Calculated properties

- CuIn$_3$K$_2$Se$_6$ in C2/c: r2SCAN+rVV10 E_above_hull 8 meV per atom, atomisation energy per atom 3.42 eV/atom, density 4.61 g/cc
- La3Au8Al3 in P-1, neutral La vacancy (8-fold site), 28-atom cell: r2SCAN meta-GGA D(E) averaged from about 0.4 eV below to about 0.4 eV above E$_F$ 0.472 states/eV per atom
- K2BeO2 in I4/mmm: DFT (PBEsol) wavenumber of the lowest-lying optical phonon at the Brillouin zone centre (negative if imaginary) 84.04 cm^-1, mean clamped-ion dielectric constant 2.618, zero-frequency electronic refractive index (directional average) 1.618, refractive index difference n$_e$ − n$_o$ 0.027
- copper bismuth oxide (Bi$_2$CuO$_4$) in I4cm: r2SCAN+U average volume per atom 16 Å³ per atom; vs experiment: Bi2CuO4 (P4/ncc): volume 15.03 Å³/atom (290 K, diffraction)
- Al$_3$Pt$_4$Sc$_2$ in Cmce: r2SCAN meta-GGA wavelength at the reflectance minimum 430 nm, reflectance at the dip 41 %
- Fe$_4$MoNi in F$\bar{4}$3m: r2SCAN meta-GGA density 8.67 g/cc
- AgGa$_4$Zn in P2/c: r2SCAN meta-GGA wavelength at the reflectance minimum 620 nm, reflectance at the dip 79 %
- PtAsS in P213: r2SCAN meta-GGA unscreened free-electron (Drude) plasma energy 3.15 eV, energy of the lowest-lying plasmon 20.74 eV, solar absorptance at zero transmittance 54 %, daylight transmission at 10 nm thickness 41 %, average imaginary part of the interband relative permittivity (800–2500 nm) 24